Calculated properties

| compound | space group | case | functional | remark | result | experimental value |
|---|---|---|---|---|---|---|
| AlB2-type YB2 | P6/mmm, No. 191 | - | DFT (PBEsol) | - | basal-plane ρλ 10.10 10⁻¹⁶ Ω m²; ρ0λ along c 14.26 10⁻¹⁶ Ω m² | - |
| CsK2Sb | Fm-3m | - | DFT (PBEsol) | - | minimum optical phonon frequency ω_min at the Γ point (imaginary modes negative) 50.17 1/cm | - |
| hexagonal Cs4PtAu3 | P-6m2, No. 187 | - | r2SCAN+rVV10 | - | enthalpy of formation -0.24 eV/atom | - |
| orthorhombic Cs2Cd3Se4 | Ibam, No. 72 | - | r2SCAN+rVV10 | - | crystal density 5.31 g/cm³; atomisation energy per atom 2.87 eV/atom | - |
| tetragonal Ho2NiPt7 | P4/mmm, No. 123 | - | DFT (r2SCAN) | 4f moments left out; the magnetic order is undecided | maximum local magnetic moment 1.25 Bohr magnetons; Js 0.00 T; unsigned degree of spin polarisation at EF 0.0 %; energy advantage of parallel spin alignment over the best alternative arrangement -5 meV per magnetic atom | - |
| trigonal HfSiC2 | P3m1, No. 156 | - | DFT (PBEsol) | - | electron band mass 0.34 m_0 | - |
| SmLu2Pd2 | R-3 | compare: mixture | RPBE | 4f levels left out | Eg (RPBE) 0.00 eV | - |
| hexagonal PbBr2 | P6_3mc, No. 186 | 2D form, layer count 1 | DFT (LDA) | - | theoretical Eg (direct) 3.015 eV | bulk PbBr2 (Pnma): optical gap = 3.97 eV (8 K, polarized reflectance) |
| monoclinic KCrIr3P4 | P2, No. 3 | - | DFT (r2SCAN) | - | maximum local magnetic moment 2.32 Bohr magnetons; Js 0.00 T; energy advantage of parallel spin alignment over the best alternative arrangement -74 meV per magnetic atom | - |
| trigonal TaTiMoP3 | P3m1, No. 156 | - | DFT (r2SCAN) | - | mean atomic volume 15.2 Å^3/atom | - |
| orthorhombic SnO | Pmn2_1, No. 31 | - | DFT (r2SCAN) | doubtful: it includes the strain energy of another functional's geometry | enthalpy of formation -1.33 eV/atom | SnO (romarchite, P4/nmm): formation enthalpy = -285.8 kJ/mol |
| tetragonal GdCuAl3 | I4mm, No. 107 | - | DFT (r2SCAN) | - | total magnetic moment per atom 0.00 μB per atom | - |
| tetragonal CeRuBN | P4/nmm, No. 129 | - | DFT (r2SCAN) | - | enthalpy of formation -1.06 eV/atom | - |
| O1-LiTiS2 | - | wavelength: 633, thickness: 10 | PBE, for the best-conducting or the mean polarisation | - | lowest plasmon energy for the most conductive or the average polarisation 1.16 eV; photon energy for an interband contribution of 1 to the imaginary permittivity (light polarized along the best-conducting direction or polarization-averaged) 0.33 eV | - |
| rhombohedral TlYZr3S8 | R-3m, No. 166 | - | r2SCAN+rVV10 | - | rigidity modulus 20 GPa; elastic modulus 48 GPa | - |
| cubic BaPtP | P2_13, No. 198 | neutral vacancy on the Ba sublattice (VBa), 24-site supercell, all Δμ = 0 relative to the elemental phases | DFT (r2SCAN) | - | formation energy E_f 2.89 eV | - |